Computed values

- strontium calcium hafnium oxide Sr$_3$CaHf$_4$O$_{12}$ (space group #6), Hf-on-Ca antisite: HSE06 transition level ε(+2/0) measured from the VBM 5.34 eV, transition level ε(+2/0) measured down from the CBM 0.57 eV, transition level ε(0/−1) measured from the VBM 5.69 eV, transition level ε(0/−1) measured down from the CBM 0.22 eV, transition level ε(−1/−2) measured from the VBM 5.90 eV, transition level ε(−1/−2) measured down from the CBM 0.01 eV
- lanthanum palladium copper arsenide La$_2$PdCu$_3$As$_4$ (space group #115): r²SCAN avg. Bader charge (La) 1.63 e, avg. Bader charge (Pd) -0.45 e, avg. Bader charge (Cu) 0.05 e, avg. Bader charge (As) -0.74 e
- Rb$_3$Sn$_2$I$_5$Cl$_2$ (space group #139): r2SCAN+rVV10 normalized first moment of the occupied I 5p projected density of states about the VBM -2.97 eV, Cl 3p orbital occupancy per atom 5.6, normalized first moment of the occupied Cl 3p projected density of states about the VBM -3.55 eV
- BaY6Si3B6O24F2 (space group P3m1): an estimate of Ce³⁺'s light (r2SCAN+U ΔSCF and a learned potential's force constants) estimated PL linewidth of each Ce(III) doublet component at T = 300 K 215 meV
- intermetallic Pd$_2$Au$_3$Ga$_2$ (space group #12): r²SCAN modulus of rigidity (G) 18.5 GPa, Young's modulus 52.8 GPa, Poisson's coefficient ν 0.43, ρ$_{calc}$ 13.9 g/cm³, modulus of hydrostatic compression 118 GPa, universal elastic anisotropy index 10
- MoN (space group Pnma): HSE06 electronic density of states near the Fermi level (within about 0.4 eV) 0.271 states/eV per atom
- Ba$_2$Ir$_2$GeSi (space group #99): r2SCAN+rVV10 Ge 4p orbital occupancy per atom 3.2, DOS-weighted average of E − E$_F$ over occupied Ge 4p states -3.42 eV, Si 3p orbital occupancy per atom 3.1, DOS-weighted average of E − E$_F$ over occupied Si 3p states -3.51 eV
- Sr2IrAuAl4 (space group Amm2): r²SCAN formation enthalpy -0.66 eV/atom
- MgCdGe$_2$As$_4$ (space group #82), Mg-on-Cd antisite, Δμ at the growth limit of lowest defect ΔH$_f$: r2SCAN+rVV10 with HSE06 band edges formation energy (E$_F$ = E$_g$/2) 0.03 eV
- copper aluminum telluride (CuAlTe$_2$) (space group #43): PBE0 calculated VBM–CBM gap 2.89 eV; vs observed: CuAlTe2 (I-42d): band gap = 2.06 eV
- BiMo$_2$O$_7$(O$_3$) (space group #11): r2SCAN+rVV10 magnetic moment per atom 0.08 Bohr magnetons per atom
- 2H-ScCuO$_2$ (space group #194), -3% axial strain in the [1$\bar{1}$00] direction: PBEsol E(ε) − E(0) 6.437 meV atom⁻¹, uniaxial stress σ (positive in tension) -5.465 GPa
- intermetallic FePt$_4$Au (space group #123): r²SCAN Fe local moment 3.37 Bohr magnetons
- Hf$_2$ZrNi$_2$Pd$_2$Sb$_4$ (space group #6): r²SCAN Pd 4d orbital occupancy per atom 9.3, DOS-weighted average of E − E$_F$ over occupied Pd 4d states -3.67 eV, Sb 5s orbital occupancy per atom 1.5, DOS-weighted average of E − E$_F$ over occupied Sb 5s states -10.45 eV, Sb 5p orbital occupancy per atom 3.6, DOS-weighted average of E − E$_F$ over occupied Sb 5p states -3.90 eV
- intermetallic Mg$_2$AgAu$_3$ (space group #123): r²SCAN V$_{zz}$ at the Mg nucleus 0.09 ×10²¹ V/m², asymmetry parameter η of the Mg EFG tensor 0.00, Mg quadrupolar coupling constant C$_Q$ (absolute value) 0.411 MHz, highest Mg NQR frequency 0.123 MHz
- Tl2Zn3RuF12 (space group R-3m): r²SCAN Ru local moment 1.19 Bohr magnetons
- ordered AlAs$_{0.25}$P$_{0.75}$ (space group #25): PBEsol static ε$_r$ 10.8
- SmIrSi3 (space group I4mm): r²SCAN cell volume per atom 17.4 Å³/atom
- cobalt disilicide (CoSi$_2$) (space group #123): SCAN magnetic moment per atom 0.17 Bohr magnetons per atom
- jadeite (NaAlSi$_2$O$_6$) (space group #15), (110) surface plane, terminated by O over AlO, from the bulk band edges: HSE06 CBM depth below vacuum 1.29 eV
- cesium copper zirconium selenide CsCuZrSe$_3$ (space group #63): r2SCAN+rVV10 formation enthalpy -1.35 eV/atom
- intermetallic Sc$_4$Rh$_3$Sn(112) (space group #123): RPBE DFT-RPBE adsorption energy E$_{ad}$ of molecularly adsorbed N$_2$ -0.20 eV
- SbSeCl (space group #156): rVV10 cell volume per atom 28.6 Å³/atom
- intermetallic Ca$_2$MgAu$_3$Ga$_4$ (space group #115): r²SCAN wavelength of the dip in R(λ) 700 nm, reflectance at the dip 64 %